Experimental results

When Ca3NaIrO6 (K4CdCl6 type, R-3c, hexagonal axes, 66 atoms per cell) is measured, the unit cell volume is 835 Å³.

Researchers measured KAl11O17 (beta alumina, P63/mmc, Z = 2, ideal formula; beta alumina normally has excess cation) and found that its unit cell volume is 616 Å³.

Researchers measured Ni (A1, Fm-3m, 4 atoms per cell, 293.15 K, Kossel technique) and found that its unit cell volume is 44 Å³.

Researchers measured LuS (Fm-3m, Z = 4, diffraction) and found that its unit cell volume is 151 Å³.

When BaThO3 (Pm-3m, Z = 1, diffraction) is measured, the unit cell volume is 90 Å³.

Researchers measured Tb3GaO6 (Cmc21, Z = 4, diffraction) and found that its unit cell volume is 546 Å³.

Researchers measured La (β, A1 (fcc), Fm-3m, 4 atoms per cell, phase stable above 310 C) and found that its unit cell volume is 150 Å³.

Researchers measured YCo3FeB (CeCo4B type, P6/mmm, Z = 2, 298 K) and found that its unit cell volume is 152 Å³.

When C3H4O4N4Cl2 (Cc, Z = 4, 150 K, diffraction) is measured, the unit cell volume is 831 Å³.

When PbAl12O19 (magnetoplumbite, P63/mmc, Z = 2) is measured, the unit cell volume is 592 Å³.

When Cs2AgBiBr6 (double perovskite, Fm-3m, 40 atoms per cell) is measured, the unit cell volume is 1430 Å³.

When C4H5O4Br (P212121, 56 atoms per cell, 296 K, diffraction) is measured, the unit cell volume is 620 Å³.

Researchers measured Mn2TiO4 (spinel, Fd-3m, Z = 8) and found that its unit cell volume is 652 Å³.

Researchers measured RbAu (Pm-3m, Z = 1, diffraction) and found that its unit cell volume is 69 Å³.

When TiO (rocksalt, Fm-3m, 8 atoms per cell, averaged NaCl-type cell, disordered vacancies) is measured, the unit cell volume is 73 Å³.

Researchers measured Y2S2O (P21/c, Z = 4, 293 K, diffraction) and found that its unit cell volume is 384 Å³.